At the r²SCAN level, Au1 Hf4 N2 P1 (P$\bar{6}$m2) shows a Hf 5d orbital occupancy per atom of 2.8, a mean energy of the filled hafnium 5d states measured from the Fermi level of -3.36 eV, an Au 5d orbital occupancy per atom of 9.5, a mean energy of the filled gold 5d states measured from the Fermi level of -4.84 eV, a P 3p orbital occupancy per atom of 3.7 and a mean energy of the filled phosphorus 3p states measured from the Fermi level of -3.70 eV.

According to r²SCAN, Hf4Ti2C3P3 (C2/c) has a Hf 5d orbital occupancy per atom of 2.9, a Ti 3d orbital occupancy per atom of 2.8, a mean energy of the filled titanium 3d states measured from the Fermi level of -2.64 eV, a C 2p orbital occupancy per atom of 3.4, a mean energy of the filled carbon 2p states measured from the Fermi level of -3.31 eV and a P 3p orbital occupancy per atom of 3.8.

At the r²SCAN level, Mg2Pt9Au (P4/mmm) shows a reflectance at 450 nm of 63 %, a reflectance at 550 nm of 65 %, a reflectance at 633 nm of 71 % and a reflectance at 650 nm of 71 %.

According to r2SCAN+SOC, n-type conduction in ordered Cd$_{0.75}$Zn$_{0.25}$Te (P$\bar{4}$3m) has a thermoelectric power at 900 K and a carrier density of 1e+18 cm⁻³ of -348 μV/K and a thermoelectric power at 900 K and a carrier density of 1e+19 cm⁻³ of -169 μV/K.

At the r²SCAN level, Na2TlInBr4 (P2/m) (+1.5% uniaxial strain along [100]) (remark: without LO-TO splitting) shows a highest-frequency Γ mode without LO–TO splitting of 151 cm^-1.

According to AM05, Al4 N3 P1 (Cm) (remark: doubtful: it includes the strain energy of another functional's geometry) has a ΔH$_f$ of -1.0 eV per atom.

At the r²SCAN level, C2 Cr2 La2 N1 (C2/m) shows a mean Cr spin moment together with the spin it induces in its surroundings of 1.21 Bohr magnetons.

According to PBEsol+D3(BJ), Ag1 In1 Sn1 Te4 (I$\bar{4}$) has a harmonic mean of the directional hole effective masses of 0.169 m₀.

According to r²SCAN, K3AgMo4O12 (Im-3m) (spin-orbit: if heavy) has a r2SCAN square-wire resistivity ρ (w = 8 nm, T = 300 K, any SOC correction included) of 18.4 μΩ-cm.

At the r2SCAN shifted to the HSE06 gap level, ordered CuInTe$_{0.5}$S$_{1.5}$ (C2) shows a calculated E$_{onset}$ − E$_g$ of 0.04 eV, a direct optical absorption onset E$_{onset}$ at 10 μm⁻¹ of 2.21 eV, an α$_{dir}$(589 nm) of 8.5 per μm and an ideal solar cell efficiency η (thickness L = 0.5 μm, direct absorption) of 30.8 %.

At the r²SCAN level, cotunnite-type SrH2 (Pnma) shows a vibrational free energy at 50 K of 107 meV per atom, a vibrational free energy at 100 K of 105 meV per atom, a vibrational free energy at 200 K of 96 meV per atom, a vibrational free energy at 298 K of 82 meV per atom, a vibrational free energy at 600 K of 13 meV per atom and a vibrational free energy at 1000 K of -128 meV per atom.

According to r2SCAN, harmonic, Ge8 Ru15 Ti9 (F$\bar{4}$3m) has a lowest Γ-point optical phonon frequency (r2SCAN, negative if imaginary) of 139 cm^-1, a maximum Γ-point phonon frequency ω$_{max}$ (r²SCAN, no non-analytic term correction) of 332 cm^-1, an ω$_{min}$ at cell-doubling q-points (r2SCAN, negative if imaginary) of 78 cm^-1, a max. imag. phonon freq. (r2SCAN, listed as negative, 0 if none) of 0 cm^-1, a highest r2SCAN phonon frequency of 343 cm^-1 and an average phonon frequency (r2SCAN) of 206 cm^-1.

According to r²SCAN, V11FeB8 (P2/m) has a stiffness coefficient c$_{46}$ of -0.6 GPa.

According to DFT-LDA, BaMg2P2O8 (R-3) (remark: doubtful: it includes the strain energy of another functional's geometry) has a ΔH$_f$ of -3.1 eV per atom.

According to r2SCAN+D4, C$_{18}$H$_{15}$NO$_2$ (P2$_1$) (at a pressure of 1.5 GPa) has a harmonic mean of the directional hole effective masses of 4.736 m₀.

At the r²SCAN level, Ba2Pt6GaGe (R-3m) shows an ε$_2$^inter(0.5 eV) of 48, an ε$_2$^inter(0.75 eV) of 37, an ε$_2$^inter(1 eV) of 21, an ε$_2$^inter(1.25 eV) of 17, an ε$_2$^inter(1.5 eV) of 19 and an ε$_2$^inter(2 eV) of 17.

According to r²SCAN, Al1 Fe4 Ir2 Si1 (P$\bar{4}$m2) has a Fe 3d partial density of states at the Fermi level per eV per Fe atom of 0.61, an Ir 5d partial density of states at the Fermi level per eV per Ir atom of 0.45, an Al 3p partial density of states at the Fermi level per eV per Al atom of 0.15 and a Si 3p partial density of states at the Fermi level per eV per Si atom of 0.16.

At the r2SCAN with HSE06 band edges level, a magnesium dopant on a sodium site ($\mathrm{Mg_{Na}}$) in K1 La1 Na1 Nb1 O5 (P4/nmm) (remark: further charges may be stable) shows a ZPL for capture of a valence-band hole (initial charge state 0) of 4.02 eV, a relaxation energy E$_{rel}$ (hole capture, initial charge 0) of 1.12 eV, a mean phonon energy ħω for hole capture at q = 0 of 70 meV, a lower bound on the HR factor for hole capture at charge 0 of 16.0, a classical activation barrier to radiationless hole capture at a centre of charge 0 of 1.88 eV and an emission peak energy for radiative hole capture in charge state 0 of 2.90 eV.

At the r2SCAN+rVV10 level, AgAlSiTe4 (I-4) shows a root-mean-square displacement of Ag along one axis at 298 K of 0.149 Å, a root-mean-square displacement of Al along one axis at 298 K of 0.119 Å, a root-mean-square displacement of Si along one axis at 298 K of 0.106 Å and a root-mean-square displacement of Te along one axis at 298 K of 0.115 Å.

At the r²SCAN level, La2 O2 Te1 (P6$_3$/mmc) shows a vibrational free energy at 50 K of 37 meV per atom, a vibrational free energy at 100 K of 33 meV per atom, a vibrational free energy at 200 K of 16 meV per atom, a vibrational free energy at 298 K of -12 meV per atom, a vibrational free energy at 600 K of -138 meV per atom and a vibrational free energy at 1000 K of -365 meV per atom.

In the lab, C14H16N2O6 (P-1) shows a volume of 9.51 Å³/atom (298 K, diffraction). According to rVV10, C$_{14}$H$_{16}$N$_2$O$_6$ (P$\bar{1}$) has an average volume per atom of 9 Å3/atom.

At the HSE level, P2-type NaCoO$_2$ ([1$\bar{1}$00], [0001] shear strain component = +3%) shows a total energy per atom referenced to zero strain of 1.664 meV per atom and a τ$_{shear}$ of 1.844 GPa.

At the HSE level, ordered Mg$_{0.25}$Zn$_{0.25}$Cd$_{0.5}$S$_{0.5}$Se$_{0.5}$ (Pm) shows a harmonic mean of the directional hole effective masses of 0.418 m₀, a Hill-averaged shear modulus G$_H$ of 20.36 GPa, an aggregate Young's modulus Y (VRH) of 54.54 GPa, a frequency of the highest optical mode at Γ in the computed cell of 339.8 cm^-1, an enthalpy of mixing ΔH$_{mix}$ from the Pm end members MgCd$_3$S$_2$Se$_2$ and MgZn$_3$S$_2$Se$_2$ of 13.06 meV per atom and a VRH Poisson's ratio of 0.339.

According to r²SCAN, Co1 Ni4 Rh4 (I4/mmm) has a zz component of the Co electric-field-gradient tensor in its principal axis system of -0.96 ×10²¹ V/m², an asymmetry parameter η of the Co EFG tensor of 0.00, a magnitude of the Co quadrupole coupling constant of 9.75 MHz, a max. NQR freq. (Co) of 2.09 MHz, a zz component of the Ni electric-field-gradient tensor in its principal axis system of -0.59 ×10²¹ V/m² and an asymmetry parameter η of the Ni EFG tensor of 0.31.

At the r2SCAN+U level, Al1 Cr1 Ir1 O6 (P4$_2$nm) shows an E above hull of 15 meV per atom, a density of 6.96 g/cm^3 and a heat of formation with spin-orbit effects included of -2.009 eV per atom.

At the DD-r2SCANH level, CsPbIrH6 (P3m1) shows a calculated minimum direct band gap of 3.852 eV.

At the N12 level, ordered Sn$_{0.25}$Ge$_{0.25}$Si$_{0.5}$O$_2$ (P2/m) shows a CBM effective mass of 0.35 m₀.

At the r2SCAN+rVV10 with HSE06 band edges level, P4/mmm TiAl(110) on P-3m1 La2O2Se(01-11) (remark: this method failed a lab check: a barrier's change between two metals on one substrate) shows an n-type Schottky barrier of 0.87 eV and a p-type Schottky barrier of 2.39 eV.

At the r2SCAN+U level, a randomly substituted solid solution of Ni$_x$Mg$_{1-x}$O (x = 0.25) (Fm$\bar{3}$m) shows an average sphere-integrated spin moment magnitude per Ni atom of 1.68 Bohr magnetons.

At the GGA-PBEsol level, Al1 Cl4 Hg2 Tl1 (Cm) shows a ΔH$_f$ of -1.0 eV per atom.

According to r2SCAN+rVV10, C6H12CuN2O4 (P21/c) has an E above hull of 153 meV per atom, an E$_{coh}$ per atom of 4.43 eV per atom and a density of 2.00 g/cm^3.

At the GGA-PBEsol level, Ir1 Pd3 (I4/mmm) shows a ρ$_{0λ}$ within the basal plane of 5.430 10⁻¹⁶ Ω m² and a ρλ along the c-axis of 8.812 10⁻¹⁶ Ω m².